First-principles data

Formula	Space group	Case	Method	Remark	Result	measured
orthorhombic Sr$_{2}$CoTcO$_{5}$	Pnma	-	r2SCAN+U	-	heat of formation -2.32 eV/atom	-
Pt2Ni2GeSi3	Pm	+2% uniaxial strain along [100]	WC	-	theoretical band gap 0.00 eV	-
orthorhombic Li$_{2}$FeSiO$_{4}$	Amm2	-	DFT (PBEsol)	-	volume per atom 10.2 Å^3/atom	Li2FeSiO4 (Pmn21): volume = 10.44 Å³/atom (diffraction)
hexagonal SbBr$_{3}$	P6$_{3}$/mmc	-	r2SCAN+D4	-	net spin moment 0.00 μB/atom	-
thortveitite-type Mg$_{2}$As$_{2}$O$_{7}$	-	bismuth-on-arsenic substitution, 1-in-6 replacement	WC	-	theoretical largest gap near E$_{F}$ 1.776 eV; theoretical E$_{LUMO}$ − E$_{HOMO}$ 1.776 eV	-
rhombohedral CoMnFe$_{2}$O$_{6}$	R3	-	r2SCAN+U	-	heat of formation -1.66 eV/atom	-
rhombohedral PdCu$_{4}$Al$_{2}$	R$\bar{3}$m	-	r2SCAN meta-GGA	-	width of the spectral range with hyperbolic behavior 0.00 eV; C* 40; CIELAB L* 84; CIELAB a* 11; CIELAB yellow-blue coordinate b* 39; plasma energy (minimum over polarisation directions) 7.83 eV	-
tetragonal BaPtSe$_{2}$	P4/mbm	-	HSE06 hybrid DFT	-	theoretical lowest direct bandgap 2.37 eV	-
hexagonal TaVN$_{2}$	P$\bar{6}$m2	-	DFT (PBE)	-	lowest q = 0 optical phonon frequency ν$_{opt}$ (minus sign if imaginary) 169.1 cm-1	-
trigonal MoO$_{3}$	P31m	-	r2SCAN meta-GGA	without LO-TO splitting	ω$_{max}$(Γ) 962 cm-1	MoO3 (α, orthorhombic, Pnma): highest zone-centre phonon = 995 cm⁻¹ (powder, Raman-active modes only, Raman scattering)
monoclinic BaTeI	P2$_{1}$/c	-	r2SCAN+rVV10	-	volume per atom 39.3 Å^3/atom	-
Mg4Ni6SiP	R-3m	-	r2SCAN meta-GGA	-	heat of formation -0.47 eV/atom	-
CrMoN2	R3m	-	r2SCAN meta-GGA	-	heat of formation -0.63 eV/atom	-
trigonal Pd$_{2}$Te$_{4}$Se$_{3}$	P3m1	-	r2SCAN+rVV10	-	density ρ 7.25 g/cc; formation energy with respect to competing phases 20 meV per atom; atomization energy per atom 3.22 eV/atom; D(E$_{F}$) 0.30 per eV per atom	-
cubic Ca$_{3}$NSb	Pm$\bar{3}$m	uniaxially strained by +2.4% along [001]	DFT (PBEsol)	-	volume per atom 22.5 Å^3/atom	unstrained Ca3NSb (Pm-3m): volume = 22.87 Å³/atom (diffraction)
monoclinic SbAsO$_{4}$	P2$_{1}$/m	-	an optimally tuned hybrid with spin-orbit coupling	-	theoretical band gap 5.55 eV	-